At the DFT (r2SCAN) level, cadmium thiochromite thiospinel (300 K) shows a median MFP of heat-carrying phonons of 120 nm, a median group velocity of heat-carrying phonons of 2.7 km s⁻¹ and a κ-weighted median phonon relaxation time of 41 ps.
At the r2SCAN+rVV10 level, BS (boron monosulfide) (space group R3m) shows an a-axis lattice constant of 3.034 Å, a c lattice constant of 20.63 Å, a mass density of 2.598 g/cc and an average nearest-neighbor distance of 1.834 Å. When BS (R3m) is measured, a = 3.052, c = 20.412 Å (rhombohedral, gamma-GaS type, hexagonal setting, powder X-ray diffraction).
According to DFT (r2SCAN), the (11-1) surface of Bi3O5 (space group C2/m) (remark: perhaps lowered by a distortion) has a surface energy γ of 0.37 J m⁻².
At the DFT-PBEsol level, Au4AgGa (space group Cmmm) shows a min. optical phonon freq. at Γ (imag. as negative) of 56.87 1/cm.
According to DFT (r2SCAN), GaCuMg4 (space group I422) (biaxial ε∥ = +0.8%, (110) plane) has an electronic DOS in a window of about ±0.2 eV centered on the Fermi energy of 0.333 states/eV per atom and a mean in-plane normal stress in the tension-positive convention of 0.894 GPa.
According to r2SCAN with HSE06 band edges, H_i in IrSbAs (space group P2_1/c) (in the growth limit that most favours this defect) has an E_form at the VBM (q = +1) of 1.00 eV and an E_form at the VBM (q = -1) of 3.23 eV.
According to r2SCAN+rVV10, LiNaTe (space group Pnma) has a bulk modulus of 27 GPa.
According to DFT (r2SCAN), GdBaB3C3 (space group Cmce) has a volume per atom of 14.4 Å3/atom.
At the ensemble Monte Carlo (on r2SCAN's valleys corrected by HSE06) level, ilmenite-type ZnGeO3 (space group R-3) shows a transient electron drift velocity averaged over the initial 50 nm at 300 kV/cm of 2.079 10⁷ cm/s and an electron drift velocity at 300 kV/cm of 2.22 10⁷ cm/s.
According to r2SCAN+rVV10, C11H11N5O7 (space group P-1) has an E_above_hull of 494 meV per atom, a cohesive energy of 4.70 eV/atom and a mass density of 1.66 g/cc.
At the hybrid DFT (HSE06) level, MoPt2 (space group Immm) (-1% uniaxial strain along [100]) (remark: without LO-TO splitting) shows an ω_max(Γ) of 187 1/cm.
According to DFT (r2SCAN), Fe2Ni8Ge (space group C2/m) has an average net Bader charge per Fe atom of 0.45 e, an average net Bader charge per Ni atom of -0.13 e and an average net Bader charge per Ge atom of 0.12 e.
According to DD-RSH-CAM, Li_Sr in Ruddlesden-Popper distrontium titanate (space group I4/mmm) has an ε(1+/1-) − Ev of 1.66 eV and an Ec − ε(1+/1-) of 3.17 eV.
At the DFT (r2SCAN) level, a random solid solution of CoAl0.233Zr0.767 (space group Pm-3m) shows a mean separation between nearest-neighbor cobalt and aluminum atoms of 2.69 Å and a mean separation between nearest-neighbor cobalt and zirconium atoms of 2.72 Å.
At the r2SCAN+rVV10 with HSE06 band edges level, LaLuO3(001)/CuAlSe2(101) shows a valence-band offset (LaLuO3 minus CuAlSe2) of -2.13 eV and a conduction-band offset (LaLuO3 minus CuAlSe2) of 2.12 eV.
At the r2SCAN+rVV10 level, CuNi2Ba2 (space group R-3m) shows a principal EFG component Vzz at the Ba site of -6.10 ×10²¹ V/m², a Ba-site field-gradient asymmetry parameter of 0.00, a magnitude of the Ba quadrupole coupling constant of 34.8 MHz, a highest NQR transition frequency for Ba of 17.4 MHz, a principal EFG component Vzz at the Ni site of 6.77 ×10²¹ V/m² and a Ni-site field-gradient asymmetry parameter of 0.00.
At the DFT (r2SCAN) level, CuPt4Ni4 (space group I4/mmm) shows a reflectance at a wavelength of 450 nm of 60 %, a reflectance at a wavelength of 550 nm of 67 %, a reflectance at a wavelength of 633 nm of 70 % and a reflectance at a wavelength of 650 nm of 70 %.
At the DFT (r2SCAN) level, a random alloy of ZnTi0.75Ge0.25O3 (space group R-3) shows a volume per atom of 10.2 Å3/atom.
According to DFT (r2SCAN), vacancy-mediated manganese diffusion on the tungsten sublattice in W (wolfram) has an Em (3D) of 1.95 eV, a highest saddle-point energy for solute jumps of 1.02 eV, a diffusion activation energy of 5.47 eV, a vacancy formation energy of 3.67 eV and a binding energy of the solute-vacancy pair (positive when bound) of 0.15 eV.
According to r2SCAN+U, VMgLa2O6 (space group P2_1/c) has an electron density-of-states effective mass of 5.2 m0, an effective density of states for electrons at T = 300 K of 3e+20 cm⁻³, an energy distance to the next-lowest conduction band with the same spin orientation of 0.02 eV, a hole effective mass of 11 m0, a density of states effective mass of holes of 8.2 m0 and an effective density of states at the valence band edge at 300 K of 5.9e+20 cm⁻³.
According to DFT (r2SCAN), W3Ti (space group P4/mmm) has a mean on-site interatomic force constant (IFC) for Ti of 205 N/m and a mean on-site interatomic force constant (IFC) for W of 254 N/m.
According to DFT (r2SCAN), CrZrSi (space group I4/mmm) has a reflectance at a wavelength of 450 nm of 46 %, a reflectance at a wavelength of 550 nm of 48 %, a reflectance at a wavelength of 633 nm of 55 % and a reflectance at a wavelength of 650 nm of 55 %.
At the DFT (r2SCAN) level, WLu2Ba3O9 (space group P-3m1) shows an electron band mass of 1.20 m0.
According to r2SCAN+rVV10, C2H7O8P2Yb (space group P-1) has an E_above_hull of 128 meV per atom, a cohesive energy of 4.73 eV/atom, a mass density of 3.29 g/cc and a SOC-corrected formation energy of -1.543 eV/atom.